compound; space group; case; theory; result; experiment
AlCa8; I4/mmm; -; r2SCAN; "minimum Ca–Ca interatomic distance 3.48 Å; nearest-neighbour bond length d(Ca–Al) 3.62 Å"; -
InAlSb2; I-42d; -; HSE06+D3; V/N 30.6 Å³ per atom; -
ordered CdTe0.875Se0.125; F-43m; Se self-interstitial, at the chemical potential limit most favorable to the defect; r2SCAN+rVV10 with HSE06 band edges; "defect formation energy at the valence band maximum (q = +2) 1.50 eV; defect formation energy at the valence band maximum (q = 0) 1.48 eV; defect formation energy at the valence band maximum (q = -1) 3.84 eV; defect formation energy at the valence band maximum (q = -2) 5.11 eV"; -
Rh2YCa; Fm-3m; lattice parameters set to CaYPt2 values; r2SCAN; "average distance from each atom to its closest neighbor 3.002 Å; mean Rh-site bond distance (CN = 8) 3.002 Å"; -
ZrSe2S; P2_1/m; -; r2SCAN+rVV10; "shear modulus 23.5 GPa; modulus of elasticity 59.0 GPa; Poisson coefficient 0.26; density 5.13 g/cm³; B 36.1 GPa; universal anisotropy index A^U 2.6"; -
AgC5O3NH4S; C2; -; r2SCAN+rVV10; V/N 10.4 Å³ per atom; volume 10.91 Å³/atom (173 K, diffraction)
Cu3TaSe3S; R3m; holes; r2SCAN with spin–orbit coupling; "Seebeck coefficient α for a doping density of 1e+18/cm³ at 900 K 742 uV/K; Seebeck coefficient α for a doping density of 1e+19/cm³ at 900 K 544 uV/K; Seebeck coefficient α for a doping density of 1e+20/cm³ at 900 K 349 uV/K; Seebeck coefficient α for a doping density of 1e+21/cm³ at 900 K 171 uV/K"; -
InAgCuCa; F-43m; -; r2SCAN; "elastic constant C11 87.3 GPa; elastic constant C12 53.8 GPa; elastic constant C44 15.3 GPa"; -